We ran r2SCAN+D3 on rock-salt sodium fluoride (remark: of the electrons alone, at long wavelengths) and found that its refractive index is 1.35 and its double refraction is 0.000. In the lab, it shows a refractive index of 1.32 (visible spectrum).

When orthorhombic praseodymium scandate is calculated with HSE06+D3 (remark: of the electrons alone, at long wavelengths), the refractive index is 2.07 and the double refraction is 0.0464. As measured, PrScO3 (Pnma) has a refractive index of 2.2 (film, ellipsometry at 400 nm).

We ran HSE06 hybrid DFT on cubic nickel oxide (remark: of the electrons alone, at long wavelengths) and found that its refractive index is 2.26 and its double refraction is 0.000. As measured, it has a refractive index of 2.37 (at 670.8 nm) and a size of the birefringence of 0.003 (at 590 nm, thin layer, single antiferromagnetic domain below Néel temperature, optic axis [111], approximate).

When monoclinic F21 Hf3 Lu1 Zn3 [#15] is calculated with r2SCAN, of the electrons alone, at long wavelengths, the refractive index is 1.434 and the double refraction is 0.007.

We ran HSE06, on the structure from r2SCAN+U, of the electrons alone, at long wavelengths on orthorhombic iron(III) niobate (FeNbO₄) [#60] and found that its refractive index is 2.347 and its double refraction is 0.120.

We ran HSEsol, of the electrons alone, at long wavelengths on orthorhombic Br8 Cl16 Cs7 Li1 Pt4 [#35] and found that its refractive index is 1.770 and its double refraction is 0.087.

When orthorhombic Ge1 Li2 Te4 Tl2 [#42] is calculated with r2SCAN, of the electrons alone, at long wavelengths, the refractive index is 3.165 and the double refraction is 0.188.

We ran revPBE+D3 on cubic boron arsenide [#216] (remark: of the electrons alone, at long wavelengths) and found that its refractive index is 3.11 and its double refraction is 0.000. In the lab, BAs (F-43m) shows a refractive index of 3.04 (zincblende, at 908 nm).